Computed values

## triclinic Bi4O7 (P-1, no. 2)
GW (G0W0 from r²SCAN) results
calculated band gap: 2.39 eV
experimental value: band gap = 1.82 eV (powder, UV-vis diffuse reflectance)

## tetragonal ZrAu5Zn4 (P4/mmm, no. 123)
DFT-r2SCAN results
calculated band gap: 0.00 eV

## tetragonal NbAs (niobium arsenide) (I4_1md, no. 109), constrained to the NbP lattice
DFT-r2SCAN results
calculated band gap: 0.00 eV
experimental value: unstrained NbAs (I41md): band gap = 0 eV (a metal, no gap)

## monoclinic Zn2As2O7 (zinc pyroarsenate) (C2/c, no. 15)
DD-r²SCANH with spin-orbit coupling results
calculated band gap: 5.76 eV

## monoclinic Sr4Te2BrCl3 (Cm, no. 8)
DD-r²SCANH results
calculated band gap: 4.84 eV

## orthorhombic Ti3TaNb2W3Al3 (Imm2, no. 44), (001) plane strained biaxially by +2%
N12 results
calculated band gap: 0.00 eV

## CsTa(PO4)2 (C2/m)
DFT-HSE06 results
calculated band gap: 5.12 eV

## hexagonal MoTaSe4 (P-6m2, no. 187)
PBEsol+SOC results
calculated band gap: 0.00 eV

## tetragonal Hf3Ta5V4 (I4mm, no. 107)
HSEsol results
calculated band gap: 0.00 eV

## orthorhombic MgBeSe2 (Pna2_1, no. 33)
r²SCANh results
calculated band gap: 4.40 eV

## monoclinic K4Co7O16 (P2_1, no. 4)
DFT-PBEsol results
calculated band gap: 0.00 eV

## CsRbH4As2 (Pm)
DFT-HSE06 results
calculated band gap: 2.37 eV